SnNb2O6 (space group C2/c), on the r2SCAN structure; HSE06 with spin-orbit coupling; theoretical direct band gap 2.63 eV
SnZnCuAgTe4 (space group I-4), aluminum incorporated on the tin sublattice (AlSn); DFT-HSE06; (0/1-) CTL above the VBM 0.06 eV; (0/1-) CTL below the CBM 0.38 eV
Cr3Si-type V3Ge; revPBE; V/N 13.7 Å³/atom [expt.: volume 13.61 Å³/atom (diffraction)]
FeCo2Ga (space group Fm-3m); BEEF-vdW; θ_D from elastic constants 463.8 K